Computed values

Task: estimate the r2SCAN meta-GGA result for InAgS2O8 (C2/m, no. 12).
Answer: average distance between S and its 4 nearest neighbours 1.477 Å

Q: What does MACE-MPA-0 (machine-learned potential) give for ZnMgSSe (R3m, no. 160)?
A: The average volume per atom is 23.6 Å3/atom.

Task: estimate the DFT (PBEsol) result for HgZn3STe3 (P3m1).
Answer: lowest q = 0 optical phonon frequency ν_opt (minus sign if imaginary) 21.62 cm-1

Q: What does r2SCAN meta-GGA give for Ca5Ag3 (P63/mcm)?
A: The luminous transmittance of a 10 nm thick film is 54 %, the width of the hyperbolic region is 0.00 eV and the mean imaginary dielectric constant ε₂ due to interband transitions at wavelengths of 800 to 2500 nm is 38.

Task: estimate the r2SCAN+rVV10 shifted to the HSE06 gap result for Fr2SiP2 (Ibam).
Answer: refractive index along the a axis at 589 nm 2.60, RI at 589 nm (along b) 2.61 and refractive index n in the crystallographic c direction at λ = 589 nm 2.91

Task: estimate the MACE-MPA-0 (machine-learned potential) result for RuB2 (Pmmn, no. 59) (+1% isotropic strain within the (100) plane).
Answer: lowest q = 0 optical phonon frequency ν_opt (minus sign if imaginary) 140.1 cm-1

Task: estimate the r2SCAN with HSE06 band edges result for the Li self-interstitial in lithiowodginite (Ta3LiO8) (at the defect's most favorable μ limit) (remark: further charges may be stable).
Answer: defect formation energy at the valence band maximum (q = +1) -3.31 eV and defect formation energy at the valence band maximum (q = 0) 1.25 eV

Q: What does r2SCAN meta-GGA give for Ba3Bi2InO9 (P-3m1)?
A: The density of states at the Fermi level with spin-orbit coupling is 0.06 per eV per atom.

Task: estimate the r2SCAN+rVV10 result for C8H16Au2N8Zn (C2/m).
Answer: upper limit of the phonon spectrum 3518 cm-1, frequency of the uppermost LO branch as q → 0 3515 cm-1, average phonon wavenumber 1110 cm-1, Debye temperature from the mean phonon frequency 2129 K, largest gap in the vibrational density of states (VDOS) 818 cm-1 and zero-point energy 206.4 meV atom⁻¹

Task: estimate the r2SCAN meta-GGA result for RhNi3Fe2 (Cmmm, no. 65).
Answer: magnetisation μ0M 1.53 T and P(EF) -49 %

Q: What does r2SCAN+rVV10 give for C7H12ClO6P (P-1, no. 2)?
A: The formation energy relative to the convex hull is 276 meV atom⁻¹, the energy of cohesion is 4.41 eV per atom and the density is 1.76 g cm⁻³.

Q: What does vdW-DF-cx give for TiS3 (P21/m, no. 11)?
A: The average volume per atom is 18.0 Å3/atom.
As measured, it has a volume of 18.12 Å³/atom (293 K, diffraction).

Q: What does r2SCAN meta-GGA give for AlAu2Hf2 (Cmmm, no. 65)?
A: The g(EF) is 0.58 per eV per atom.

Q: What does HLE17 give for Mg2K3F7 (I4/mmm, no. 139) (-3% isotropic strain within the (001) plane)?
A: The conduction-band effective mass is 0.65 m₀.

Q: What does r2SCAN+rVV10 give for Cr2Ag2O7 (P-1, no. 2)?
A: The E_f is -1.40 eV per atom.
In the lab, it shows a formation enthalpy of -1218 kJ/mol, or -1.148 eV/atom (298 K).

Q: What does r2SCAN with HSE06 band edges give for interstitial H in NbLaCa2O6 (R3, no. 146) (at the defect's most favorable μ limit)?
A: The ΔHf (EF = E_VBM + Eg/2) is 0.54 eV.

Q: What does r2SCAN+D3(BJ) give for a two-dimensional crystal of SnTaZr2Se8 (Pm, no. 6) (2-layer-thick film)?
A: The cleavage energy is 0.38 J m-2.

Q: What does r2SCAN meta-GGA give for InNi4Ca2Ge3 (P-4m2, no. 115)?
A: The real relative permittivity (n² − k²) at 633 nm is -6.5 and the absorptive part ε2 of the complex permittivity for 633 nm light is 14.

Task: estimate the r2SCAN meta-GGA result for L1₁-ordered CuPt (-0.8% isotropic strain within the (10-10) plane).
Answer: average volume per atom 13.5 Å3/atom

Q: What does r2SCAN+U shifted to the HSE06 gap give for MnFr2F5 (P4/mmm, no. 123)?
A: The n(0) is 1.51, the clamped-ion dielectric permittivity ε(∞) is 2.27, the n at 589 nm is 1.52, the long-wavelength birefringence is 0.033, the optical anisotropy Δn (589 nm) is 0.035 and the Abbe number Vd is 66.

Task: estimate the r2SCAN meta-GGA result for PtSi2 (Cmce).
Answer: partial DOS of Pt 5d states at EF per eV and Pt atom 0.15 and partial DOS of Si 3p states at EF per eV and Si atom 0.14

Q: What does r2SCAN meta-GGA give for Co3LaB (Imma, no. 74)?
A: The absolute value of the nuclear quadrupole coupling constant of boron is 0.853 MHz and the highest-frequency B NQR line is 0.428 MHz.

Q: What does r2SCAN+rVV10 give for PdLi2Br6 (P-31m, no. 162)?
A: The in-plane (ab) electron effective mass is 4.0 m₀ and the me*[001] is 1.8 m₀.

Q: What does r2SCAN+SOC give for a neutral C interstitial in K3HfTa2O9 (P-3m1) (45-atom cell, from the pure elements) (remark: doubtful: it includes the strain energy of another functional's geometry)?
A: The formation energy is -0.56 eV.